With r²SCAN, we obtain for Ti2PSe2 in R-3m a volume of 19.9 Å^3/atom. With r2SCAN+rVV10, we obtain for amorphous Hf49Al40Zn11 oxide (remark: a learned potential made the glass; this method failed its lab check; its conductivities tend to be low) an Allen–Feldman thermal conductivity κ_AF at T = 100 K of 0.370 W m⁻¹ K⁻¹, an Allen–Feldman thermal conductivity κ_AF at T = 150 K of 0.541 W m⁻¹ K⁻¹, an Allen–Feldman thermal conductivity κ_AF at T = 200 K of 0.678 W m⁻¹ K⁻¹, an Allen–Feldman thermal conductivity κ_AF at T = 250 K of 0.781 W m⁻¹ K⁻¹, an Allen–Feldman thermal conductivity κ_AF at T = 400 K of 0.954 W m⁻¹ K⁻¹ and an Allen–Feldman thermal conductivity κ_AF at T = 500 K of 1.01 W m⁻¹ K⁻¹. With r²SCAN, we obtain for the (11-20) trigonal TaPd24Cu2Zn10Al11 surface in P-3m1, trigonal (remark: on the TaPd12Cu2Zn4Al5 side of (11−20), next to Al, Pd and Ta) a r2SCAN E_act for surface dissociation of N2 (gas-phase initial state) of 0.44 eV, a DFT-r2SCAN reaction barrier for N2 dissociation from the adsorbed molecular precursor of 1.42 eV, a N2 dissociation TS energy (r2SCAN) of 0.44 eV and an E_ads(dissociated N2, adjacent fragments, r2SCAN) of -1.40 eV. With r2SCAN+D3(BJ), we obtain for monoclinic Mg2SO4 in P2/c, monoclinic a calculated minimum vertical band gap of 1.418 eV. With vdW-DF3-opt2, we obtain for rhombohedral Ta2In2CS2 in R-3m, rhombohedral a calculated density of 8.51 g/cm3, a formation energy ΔE_cp relative to the most competing phases of 26 meV atom⁻¹ and an electronic density of states at the Fermi level N(E_F) of 0.36 per eV per atom. Calculations on MgTi2VO6 in R3 with r2SCAN+U yield a specific heat c_v at 298 K of 0.697 kJ/(kg K). Calculations on double perovskite Sr2YTaO6 (at 300 K) with r²SCAN yield a frequency at which the normalised accumulated lattice thermal conductivity reaches 50% of 60 1/cm and a frequency at which the normalised accumulated lattice thermal conductivity reaches 90% of 201 1/cm. With vdW-DF-cx, we obtain for LiSnP in R-3m a formation energy from the elements of -0.37 eV per atom. With r2SCAN+U, we obtain for trigonal KCeCoF6 in P-31c, trigonal a total magnetic moment per atom of 0.44 Bohr magnetons per atom. With MS-PBEl, we obtain for MnGa in Pm-3m a near-Fermi-level density of states (DOS, window half-width ≈ 0.2 eV) of 0.616 states/eV per atom, a mean Fermi velocity ⟨v_F⟩ of 4.525 10⁵ m/s, a spin polarization P close to the Fermi level of -54.16 % and a maximum site-projected spin moment of 3.341 μ_B. Calculations on a Ge0.875Sn0.125/Si0.53125Ge0.46875 heterostructure, strained to Ge0.9Sn0.1 (001) with HSE06+SOC yield a conduction band lineup (second layer measured from the first layer) of -0.233 eV, a valence band lineup (first layer measured from the second layer) of 0.327 eV, a calculated bandgap of the first layer of 0.280 eV and a calculated bandgap of the second layer of 0.374 eV. With r2SCAN+rVV10, we obtain for the (20-1) monoclinic Zr2TiSe6 surface in C2/m, monoclinic (terminated by 3 Se over Zr2Ti) a cleavage energy E_cl of 21.1 meV/Å² and a tensile surface stress τ averaged over in-plane directions of 0.0 N/m. With PBEsol, we obtain for KCdTlCl6 in P312 a calculated E_g of 2.40 eV. With r2SCAN+rVV10 with HSE06 band edges, we obtain for a substitutional F impurity at the Se site in trigonal WSeS in P-3m1, trigonal a photoluminescence linewidth at 300 K for recombination of a conduction-band electron with the defect in charge state +1 of 0.34 eV. Calculations on CdPuCl6 in C2/m with r2SCAN+rVV10 yield a distance to the convex hull of 47 meV atom⁻¹, a cohesive energy (E_coh) of 3.45 eV per atom, a calculated density of 4.31 g/cm3 and a DFT+SOC formation energy of -1.847 eV per atom. With LDA, we obtain for TlPF6 in R-3 an average high-frequency dielectric constant of 2.333, a n_∞ (orientational average) of 1.528 and a signed birefringence (n_ε − n_ω) of 0.031. With PBEsol, we obtain for tetragonal CdSn3 in I4/mmm, tetragonal a formation energy from the elements of 0.03 eV per atom. Calculations on NaBa4Al2B8O18Cl3 in P42nm with PBEsol, at the ground state's structure yield an estimated E_C − E_5d(Ce³⁺) of 1.58 eV. With mBEEF, we obtain for trigonal Ti5NbC3N3 in P3m1, trigonal a near-Fermi-level density of states (DOS, window half-width ≈ 0.4 eV) of 0.332 states/eV per atom. With r²SCAN, we obtain for hexagonal MgIr3B2 in P6/mmm, hexagonal an unscreened free-carrier plasma energy ħω_p of 4.80 eV, a lowest plasmon excitation energy of 23.39 eV, an absorptance averaged over the solar spectrum in the opaque limit of 51 %, a visible transmittance T_vis at a film thickness of 10 nm of 27 %, a spectral extent of optical hyperbolicity of 0.00 eV and a mean imaginary dielectric constant ε₂ due to interband transitions at wavelengths of 800 to 2500 nm of 14. Calculations on Fe2CuGa in P4/mmm with r²SCAN yield a magnetization of 1.21 T and a spin polarization at the Fermi level of -34 %. Experiment gives Fe2CuGa (F-43m) a saturation moment per atom of 0.9 μB (polycrystal, 5 K, SQUID magnetometry at 5 T). With HSE06, we obtain for orthorhombic Li2SiS3 in Cmc2_1, orthorhombic a formation energy from the elements of -1.17 eV per atom. Calculations on monoclinic AgBS2 in P2_1, monoclinic with r²SCAN yield a mean phonon frequency ⟨ω⟩ for Ag atoms of 67 1/cm, a mean phonon frequency ⟨ω⟩ for B atoms of 607 1/cm and a mean phonon frequency ⟨ω⟩ for S atoms of 271 1/cm. With r²SCAN, we obtain for triclinic AcBN2 in P-1, triclinic a volume of 14.0 Å^3/atom. Calculations on tetragonal CuAgZnGa in P4mm, tetragonal with r²SCAN yield an interband imaginary permittivity ε″ at 0.5 eV of 34, an interband imaginary permittivity ε″ at 0.75 eV of 35, an interband imaginary permittivity ε″ at 1 eV of 29, an interband imaginary permittivity ε″ at 1.25 eV of 28, an interband imaginary permittivity ε″ at 1.5 eV of 27 and an interband imaginary permittivity ε″ at 2 eV of 23. With r²SCAN, we obtain for double perovskite Sr2HoRuO6 (at 300 K) a κ_lat of 3.3 W m⁻¹ K⁻¹, a phonon thermal conductivity of the isotopically pure crystal of 3.3 W m⁻¹ K⁻¹, a lattice thermal conductivity κ_L for 100 nm grains of 2.5 W m⁻¹ K⁻¹, a thermal diffusivity α (lattice only) of 1.3 mm²/s, a constant-volume heat capacity of 2.49 MJ/(m³ K) and a heat-capacity-weighted anharmonic phonon linewidth as a percentage of frequency of 2.7. With LDA, we obtain for tetragonal NbCoPtSi2 in I-4m2, tetragonal a calculated E_g of 0.00 eV. Calculations on rhombohedral Sr3SeF3 in R-3, rhombohedral with r²SCAN yield an interstitial electron count per f.u. of 0.45. Calculations on Au3Sb in I4/mmm with PET-OMat-S (machine-learned potential) yield a formation energy from the elements of 0.03 eV per atom. With r2SCAN+U, we obtain for Cs2BiPuO6 in Fm-3m a total magnetic moment per atom of 0.00 Bohr magnetons per atom. Calculations on P41212 Ti5Si4(001) on Pnma Na2S5(001) with r2SCAN+rVV10 yield a d_min (film–substrate) of 2.14 Å and an interface dipole of -0.176 eV. Calculations on glassy La-Hf-Pb-O (cation ratio La:Hf:Pb = 50:40:10) with r2SCAN+rVV10 (remark: a learned potential made the glass) yield a c_v (harmonic, 500 K) of 0.325 kJ/(kg K) and a c_v (harmonic, 600 K) of 0.332 kJ/(kg K).